Simulation summary

Crystal & Symmetry & Case & measured & Functional & Remark & Result \\
\hline
L12 Fe3Ga & Pm-3m & - & - & DFT (LDA) & - & net spin moment 1.74 μ_B/atom \\
C26H28N6 & P-1, no. 2 & - & - & r2SCAN+rVV10 & - & C45 1.3 GPa; C46 -0.3 GPa; C56 -0.9 GPa \\
CoSO4 & F-43m & - & - & r2SCAN+U & - & net spin moment 0.00 μ_B/atom \\
IrSnS & P21/c & - & - & r2SCAN+SOC & - & average volume per atom 18.9 Å3/atom \\
Cs2LaTa6O3Br15 & P-31c & - & - & r2SCAN+rVV10 & - & Bader partial charge averaged over Cs sites 0.86 e; Bader partial charge averaged over La sites 2.20 e; Bader partial charge averaged over Ta sites 1.50 e; Bader partial charge averaged over O sites -1.22 e; Bader partial charge averaged over Br sites -0.62 e \\
YMg4Pd5 & P4/mmm, no. 123 & - & - & DFT-r2SCAN & - & modulus of rigidity (G) 29.6 GPa; Young modulus 80.8 GPa; Poisson's ratio 0.36; ρ 7.07 g/cm^3; incompressibility K 96.1 GPa; universal elastic anisotropy index 2.6 \\
Na3Er(PO4)2 & C2/m, no. 12 & - & - & DFT-r2SCAN & - & average volume per atom 12.3 Å3/atom \\
Nb10PbSi & C2/m, no. 12 & - & - & SevenNet-0 (machine-learned potential) & - & min. optical phonon freq. at Γ (imag. as negative) -34.29 cm⁻¹ \\
Ca3O2 & Cmcm, no. 63 & - & - & DFT-r2SCAN & - & formation energy -2.53 eV/atom \\
MgWO4 & Pbcn, no. 60 & - & MgWO4 (P2/c): density 6841 kg/m³; MgWO4 (monoclinic, P2/c): formation enthalpy -1533.9 kJ/mol (298 K) & DFT-r2SCAN & - & energy above the convex hull 49 meV per atom; cohesive energy per atom 6.11 eV/atom; ρ 6.75 g/cm^3; ΔHf (incl. SOC) -2.596 eV/atom \\
In2O(PO4) & P-1, no. 2 & - & - & DFT-r2SCAN & - & rms displacement of In along the a axis at 298 K 0.074 Å; root mean square displacement (RMSD) of In along the crystallographic b axis at 298 K 0.071 Å; rms thermal displacement of In atoms parallel to c at 298 K 0.084 Å; rms displacement of P along the a axis at 298 K 0.072 Å; root mean square displacement (RMSD) of P along the crystallographic b axis at 298 K 0.062 Å; rms thermal displacement of P atoms parallel to c at 298 K 0.067 Å \\
MoSe2 & P-6m2, no. 187 & - & MoSe2 (2H, P63/mmc): electronic permittivity 17.1 (in the basal plane, infrared reflectivity); MoSe2 (P63/mmc): refractive index 4.22; MoSe2 (layered, uniaxial, P63/mmc): size of the birefringence 1.44 (at 1550 nm, optically negative, spectroscopic ellipsometry) & r2SCAN and r2SCAN+rVV10 & - & ε_inf 11.2; ε_ion 0.26; index of refraction 3.35; optical birefringence 1.666; normal-incidence reflectivity from ε∞ 0.291; electronic polarizability 12.5 Å³ per formula unit \\
W2RuPt9 & P4/mmm, no. 123 & - & - & PBEsol+DMFT & - & calculated bandgap 0.00 eV \\
Cu2HgSnSeS3 & Cm, no. 8 & N dopant on a S site, site 2a at 0.89 0 0.77 & - & r2SCAN with HSE06 band edges & - & trap level Et − Ev (0/-) 0.05 eV; trap depth Ec − Et (0/-) 0.57 eV \\
antiperovskite Lu3AlC & - & - & - & DFT (LDA) & - & formation energy -0.47 eV/atom \\
Ag16Cd7AuSi8O32 & P1, no. 1 & - & - & DFT-HSE06 & - & calculated minimum direct energy gap 0.96 eV \\
orthorhombic I & Cmce & - & band gap 1.3 eV & r2SCAN-L & - & calculated minimum direct energy gap 1.21 eV \\
LuInSe2 & Cm, no. 8 & - & - & DFT-r2SCAN & - & Lu-site bond length averaged over the 6 nearest neighbours 2.814 Å \\
Zr3O3N2 & Cmcm, no. 63 & holes & - & r2SCAN+SOC & - & Seebeck coefficient at 300 K and a carrier concentration of 1e+18 cm⁻³ 647 μV/K; Seebeck coefficient at 300 K and a carrier concentration of 1e+19 cm⁻³ 450 μV/K; Seebeck coefficient at 300 K and a carrier concentration of 1e+20 cm⁻³ 264 μV/K; Seebeck coefficient at 300 K and a carrier concentration of 1e+21 cm⁻³ 128 μV/K \\
Sb0.125Ga1.875O3 & C2/m, no. 12 & random mixed crystal & - & DFT-r2SCAN & - & alloy formation energy relative to the end members 37.9 meV per atom; regular solution parameter Ω 1.616 eV per shared site; ρ 5.93 g/cm^3; (V − V_Vegard)/V_Vegard 0.3 % \\
ZnTe & - & migration of the S interstitial, charge state -2 & - & DFT-HSE06 & this method missed its lab check & 3D migration barrier 0.99 eV \\
In7P2As3Sb2 & R3m, no. 160 & +1% uniaxial strain along [0001] & - & DFT-PBEsol & - & elastic strain energy 0.749 meV per atom; uniaxial stress (tension positive) 0.838 GPa \\
SiP & P-6c2 & - & - & TASK & - & calculated difference between the minimum direct gap and the fundamental gap with the TASK functional 0.17 eV \\
CeYCu2O2Te2 & P4mm, no. 99 & - & - & DFT-r2SCAN & - & average volume per atom 19.3 Å3/atom \\